Simulation summary

[MACE-MPA-0 (machine-learned potential)] indium aluminum gallium oxide (In2AlGaO6) (R3): elastic Debye temperature θD = 533.4 K
[PBEsol] hafnium titanium nitride (HfTiN2) (P4/nmm), superlattice period 2 + 2: elastic Debye temperature θD = 625.8 K
[PBEsol] Mg3P2 (magnesium phosphide) (P-3m1): elastic Debye temperature θD = 446.4 K
[PBEsol] hexagonal vanadium diboride: elastic Debye temperature θD = 1161 K [observed: Debye temperature = 850 K (calorimetric, low-temperature specific heat)]
[PBEsol] NiIr3 intermetallic (P4/mmm): elastic Debye temperature θD = 437.6 K
[PBEsol] yttrium scandium indium nitride (YScIn2N4) (R3m): elastic Debye temperature θD = 561.4 K
[PBE] RhCuAl2 intermetallic (P4/mmm): elastic Debye temperature θD = 432.8 K
[PBEsol] AlBN2 (R3m): elastic Debye temperature θD = 1079 K
[PBEsol] scandium indium gallium nitride (ScInGaN3) (P3m1): elastic Debye temperature θD = 588.3 K
[PBEsol] BaSi (barium monosilicide) (Cmcm): elastic Debye temperature θD = 217.7 K
[PBEsol] Al3PSb2 (P3m1): elastic Debye temperature θD = 326.2 K
[PBE] hexagonal close-packed osmium: elastic Debye temperature θD = 466.1 K [observed: Debye temperature = 500 K (compiled low-temperature limit)]
[PBEsol] rock-salt YS (Fm-3m): elastic Debye temperature θD = 377.6 K [observed: Debye temperature = 387 K (NaCl structure, from elastic constants, from measured elastic constants)]
[PBEsol] SnSi7 (P3m1): elastic Debye temperature θD = 462.4 K
[PBE] Ge3C (P-4m2): elastic Debye temperature θD = 428.9 K
[PBEsol] NbTaW2 (P4/mmm): elastic Debye temperature θD = 299.9 K
[LDA] lithium beryllium antimonide (LiBeSb) (P4/nmm): elastic Debye temperature θD = 301.1 K
[PBE] strontium tin lead oxide (Sr6SnPbO2) (Fm-3m): elastic Debye temperature θD = 278.5 K
[PBEsol] ZrHfC (R3m): elastic Debye temperature θD = 367.6 K
[PBEsol] TiSiC2 (P3m1): elastic Debye temperature θD = 685.0 K
[PET-OMAD-S (machine-learned potential)] L12 Pt3Zn: elastic Debye temperature θD = 265.8 K
[PBEsol] fluorite-type AuGa2: elastic Debye temperature θD = 174.2 K [observed: Debye temperature = 192 K (CaF2 type, calorimetric, from 1.4-4.2 K heat capacity, low-temperature calorimetry)]
[r²SCAN] tantalum niobium silicide (TaNbSi) (P3m1): elastic Debye temperature θD = 267.3 K
[r²SCAN] TaRhCo2 intermetallic (P4/mmm): elastic Debye temperature θD = 486.1 K